rock-salt TmTe [Fm-3m, no. 225] (valence configuration includes 4f) was studied in GGA-PBEsol, where its effective isotropic shear modulus μ equals 31.9 GPa, its Young's modulus of a randomly oriented polycrystal equals 77.7 GPa, its Poisson coefficient ν in the isotropic approximation equals 0.218, its stiffness matrix element C11 equals 126 GPa, its stiffness matrix element C12 equals 5.6 GPa and its stiffness matrix element C13 equals 5.6 GPa. In experiments on it, the C11 is 102 GPa and the C12 is 6 GPa.
TiBe12 [I4/mmm, no. 139] was studied in revTPSS, where its effective isotropic shear modulus μ equals 140 GPa, its Young's modulus of a randomly oriented polycrystal equals 309 GPa, its Poisson coefficient ν in the isotropic approximation equals 0.0986, its stiffness matrix element C11 equals 364 GPa, its stiffness matrix element C12 equals -2.9 GPa and its stiffness matrix element C13 equals 30.7 GPa. When it is measured, the shear modulus is 127 GPa (ceramic, ultrasonic velocity), the Young's modulus is 282 GPa (D2b) and the Poisson's ratio is 0.099 (D2b).
zinc-blende GaP [F-43m, no. 216] was studied in RPBE, where its effective isotropic shear modulus μ equals 49.8 GPa, its Young's modulus of a randomly oriented polycrystal equals 121 GPa, its Poisson coefficient ν in the isotropic approximation equals 0.216, its stiffness matrix element C11 equals 119 GPa, its stiffness matrix element C12 equals 47.2 GPa and its stiffness matrix element C13 equals 47.2 GPa. Experiment gives GaP (F-43m) a shear modulus of 56.5 GPa, a Young's modulus of 140 GPa, a Poisson's ratio of 0.307 (zincblende), a C11 of 140.5 GPa (298 K) and a C12 of 62.5 GPa (cubic, single crystal).
Within revPBE+D3, Ni3P [I-4, no. 82] is found to have an effective isotropic shear modulus μ of 72.7 GPa, a Young's modulus of a randomly oriented polycrystal of 196 GPa, a Poisson coefficient ν in the isotropic approximation of 0.351, a stiffness matrix element C11 of 295 GPa, a stiffness matrix element C12 of 192 GPa and a stiffness matrix element C13 of 173 GPa.
Within HSEsol, fcc Ca is found to have an effective isotropic shear modulus μ of 10.0 GPa, a Young's modulus of a randomly oriented polycrystal of 25.2 GPa, a Poisson coefficient ν in the isotropic approximation of 0.258, a stiffness matrix element C11 of 23.2 GPa, a stiffness matrix element C12 of 14.5 GPa and a stiffness matrix element C13 of 14.5 GPa. Experimentally, it has a shear modulus of 7.36 GPa (fcc, 298 K, annealed), a Young's modulus of 20 GPa (fcc), a Poisson's ratio of 0.31 (fcc, polycrystal, derived from measured elastic moduli), a C11 of 27 GPa and a C12 of 16 GPa (single crystal).
LaFe4Sb12 [Im-3] was studied in revPBE, where its effective isotropic shear modulus μ equals 55.2 GPa, its Young's modulus of a randomly oriented polycrystal equals 135 GPa, its Poisson coefficient ν in the isotropic approximation equals 0.226, its stiffness matrix element C11 equals 182 GPa, its stiffness matrix element C12 equals 32.6 GPa and its stiffness matrix element C13 equals 32.6 GPa. In experiments on it, the shear modulus is 57 GPa (skutterudite, 298 K, 99% dense), the Young's modulus is 141 GPa (ultrasound and nanoindentation) and the Poisson's ratio is 0.23 (skutterudite, 298 K, 99% dense).
Within revPBE+D3, layered LiCoO2 [R-3m] is found to have an effective isotropic shear modulus μ of 97.7 GPa, a Young's modulus of a randomly oriented polycrystal of 243 GPa, a Poisson coefficient ν in the isotropic approximation of 0.244, a stiffness matrix element C11 of 364 GPa, a stiffness matrix element C12 of 103 GPa and a stiffness matrix element C13 of 74.2 GPa. Experiment gives it a shear modulus of 80 GPa (pulse-echo ultrasound), a Young's modulus of 198 GPa (pulse-echo ultrasound) and a Poisson's ratio of 0.24 (pulse-echo ultrasound).
Within AM05, rock-salt RbCl [Fm-3m, no. 225] is found to have an effective isotropic shear modulus μ of 7.65 GPa, a Young's modulus of a randomly oriented polycrystal of 19.3 GPa, a Poisson coefficient ν in the isotropic approximation of 0.264, a stiffness matrix element C11 of 30.5 GPa, a stiffness matrix element C12 of 5.3 GPa and a stiffness matrix element C13 of 5.3 GPa. In the lab, it shows a shear modulus of 7.75 GPa (rock salt, 298 K, Hill average of single-crystal elastic constants, ultrasonic pulse), a Young's modulus of 19 GPa (polycrystal, 298 K), a Poisson's ratio of 0.29 (cubic, 293 K, polycrystal average from single-crystal data), a C11 of 37.49 GPa (single crystal, 259 K) and a C12 of 6.47 GPa (295 K).
Within BLYP, FeAl [Pm-3m, no. 221] is found to have an effective isotropic shear modulus μ of 83.0 GPa, a Young's modulus of a randomly oriented polycrystal of 213 GPa, a Poisson coefficient ν in the isotropic approximation of 0.281, a stiffness matrix element C11 of 230 GPa, a stiffness matrix element C12 of 128 GPa and a stiffness matrix element C13 of 128 GPa. As measured, FeAl (Pm-3m) has a Young's modulus of 261 GPa (B2).
Within optB88-vdW, Pb [Fm-3m, no. 225] is found to have an effective isotropic shear modulus μ of 11.3 GPa, a Young's modulus of a randomly oriented polycrystal of 31.1 GPa, a Poisson coefficient ν in the isotropic approximation of 0.377, a stiffness matrix element C11 of 49.9 GPa, a stiffness matrix element C12 of 38.4 GPa and a stiffness matrix element C13 of 38.4 GPa. In experiments on it, the shear modulus is 5.4 GPa (approximate), the Young's modulus is 16 GPa (fcc, 298 K), the Poisson's ratio is 0.45 (approximate), the C11 is 48 GPa (fcc, single crystal) and the C12 is 42.3 GPa (fcc, 298 K).
Within PBE0, Na3Li(SO4)2·6H2O [R3c] is found to have an effective isotropic shear modulus μ of 15.4 GPa, a Young's modulus of a randomly oriented polycrystal of 39.6 GPa, a Poisson coefficient ν in the isotropic approximation of 0.284, a stiffness matrix element C11 of 53.5 GPa, a stiffness matrix element C12 of 21.5 GPa and a stiffness matrix element C13 of 17.9 GPa.
Within r²SCAN, orthorhombic CsPbBr3 is found to have an effective isotropic shear modulus μ of 7.09 GPa, a Young's modulus of a randomly oriented polycrystal of 18.9 GPa, a Poisson coefficient ν in the isotropic approximation of 0.334, a stiffness matrix element C11 of 29.5 GPa, a stiffness matrix element C12 of 11.9 GPa and a stiffness matrix element C13 of 18.0 GPa. Measurements on it find a Young's modulus of 15.8 GPa.
Within PBE0, w-AlN is found to have an effective isotropic shear modulus μ of 131 GPa, a Young's modulus of a randomly oriented polycrystal of 327 GPa, a Poisson coefficient ν in the isotropic approximation of 0.244, a stiffness matrix element C11 of 408 GPa, a stiffness matrix element C12 of 141 GPa and a stiffness matrix element C13 of 110 GPa. Measurements on it find a shear modulus of 131 GPa (ceramic, average over several tests, plate impact tests), a Young's modulus of 350 GPa (hexagonal, ceramic, approximate), a Poisson's ratio of 0.24 (ceramic, 298 K, hot-pressed), a C11 of 402.5 GPa (wurtzite), a C12 of 148.5 GPa (single crystal, ultrasonic pulse-echo) and a C13 of 99 GPa (wurtzite, 298 K).
Within DFT-LDA, TbPO4 [I41/amd] is found to have an effective isotropic shear modulus μ of 66.7 GPa, a Young's modulus of a randomly oriented polycrystal of 177 GPa, a Poisson coefficient ν in the isotropic approximation of 0.324, a stiffness matrix element C11 of 317 GPa, a stiffness matrix element C12 of 38.6 GPa and a stiffness matrix element C13 of 109 GPa.
Within r²SCAN, Be3Mn4Si3O12S [P-43n] is found to have an effective isotropic shear modulus μ of 46.4 GPa, a Young's modulus of a randomly oriented polycrystal of 124 GPa, a Poisson coefficient ν in the isotropic approximation of 0.331, a stiffness matrix element C11 of 171 GPa, a stiffness matrix element C12 of 97.9 GPa and a stiffness matrix element C13 of 97.9 GPa.
MgCr2O4 [Cmcm, no. 63] was studied in MS2, where its effective isotropic shear modulus μ equals 104 GPa, its Young's modulus of a randomly oriented polycrystal equals 267 GPa, its Poisson coefficient ν in the isotropic approximation equals 0.281, its stiffness matrix element C11 equals 389 GPa, its stiffness matrix element C12 equals 125 GPa and its stiffness matrix element C13 equals 77.4 GPa.
Within optB88-vdW, orthorhombic LaGaO3 [Pnma] is found to have an effective isotropic shear modulus μ of 79.2 GPa, a Young's modulus of a randomly oriented polycrystal of 204 GPa, a Poisson coefficient ν in the isotropic approximation of 0.290, a stiffness matrix element C11 of 243 GPa, a stiffness matrix element C12 of 104 GPa and a stiffness matrix element C13 of 106 GPa.
Within HSE, chalcopyrite CuAlS2 is found to have an effective isotropic shear modulus μ of 36.2 GPa, a Young's modulus of a randomly oriented polycrystal of 94.6 GPa, a Poisson coefficient ν in the isotropic approximation of 0.305, a stiffness matrix element C11 of 109 GPa, a stiffness matrix element C12 of 63.1 GPa and a stiffness matrix element C13 of 67.4 GPa.
rock-salt RbI was studied in r²SCAN+D3, where its effective isotropic shear modulus μ equals 5.84 GPa, its Young's modulus of a randomly oriented polycrystal equals 15.1 GPa, its Poisson coefficient ν in the isotropic approximation equals 0.292, its stiffness matrix element C11 equals 31.5 GPa, its stiffness matrix element C12 equals 2.4 GPa and its stiffness matrix element C13 equals 2.4 GPa. Measurements on RbI (Fm-3m) find a shear modulus of 5.03 GPa (NaCl structure, polycrystal, 298 K, Voigt-Reuss-Hill average of single-crystal constants, from single-crystal elastic constants), a Young's modulus of 13 GPa (polycrystal, 298 K), a Poisson's ratio of 0.298 (rock salt, 300 K, Hill average of measured single-crystal constants, ultrasonic pulse), a C11 of 25.73 GPa (NaCl type, single crystal, 298 K, adiabatic) and a C12 of 3.75 GPa (rock salt, single crystal).
wolframite InTaO4 [P2/c, no. 13] was studied in HSEsol, where its effective isotropic shear modulus μ equals 80.1 GPa, its Young's modulus of a randomly oriented polycrystal equals 212 GPa, its Poisson coefficient ν in the isotropic approximation equals 0.325, its stiffness matrix element C11 equals 289 GPa, its stiffness matrix element C12 equals 169 GPa and its stiffness matrix element C13 equals 168 GPa.
Within HSEsol, MgAgAs-type ErPdSb is found to have an effective isotropic shear modulus μ of 54.8 GPa, a Young's modulus of a randomly oriented polycrystal of 140 GPa, a Poisson coefficient ν in the isotropic approximation of 0.282, a stiffness matrix element C11 of 172 GPa, a stiffness matrix element C12 of 75.3 GPa and a stiffness matrix element C13 of 75.3 GPa. Experiment gives it a Young's modulus of 123 GPa (half-Heusler, polycrystal, spark plasma sintered, PEM).
NaCl-type SnTe was studied in vdW-DF-cx, where its effective isotropic shear modulus μ equals 30.2 GPa, its Young's modulus of a randomly oriented polycrystal equals 74.4 GPa, its Poisson coefficient ν in the isotropic approximation equals 0.232, its stiffness matrix element C11 equals 137 GPa, its stiffness matrix element C12 equals 0.8 GPa and its stiffness matrix element C13 equals 0.8 GPa. As measured, it has a shear modulus of 20.8 GPa (isotropic average of measured elastic constants), a Young's modulus of 51.2 GPa (ultrasonic pulse echo), a Poisson's ratio of 0.3 (ultrasonic pulse echo), a C11 of 109.3 GPa (cubic, 293 K) and a C12 of 2.1 GPa (cubic, 293 K).
PtAs2 [Pa-3] was studied in GGA-PBEsol, where its effective isotropic shear modulus μ equals 92.1 GPa, its Young's modulus of a randomly oriented polycrystal equals 231 GPa, its Poisson coefficient ν in the isotropic approximation equals 0.253, its stiffness matrix element C11 equals 326 GPa, its stiffness matrix element C12 equals 70.9 GPa and its stiffness matrix element C13 equals 70.9 GPa.
BaMn2P2 [I4/mmm, no. 139] was studied in revPBE, where its effective isotropic shear modulus μ equals 35.2 GPa, its Young's modulus of a randomly oriented polycrystal equals 85.5 GPa, its Poisson coefficient ν in the isotropic approximation equals 0.215, its stiffness matrix element C11 equals 115 GPa, its stiffness matrix element C12 equals 14.4 GPa and its stiffness matrix element C13 equals 27.3 GPa.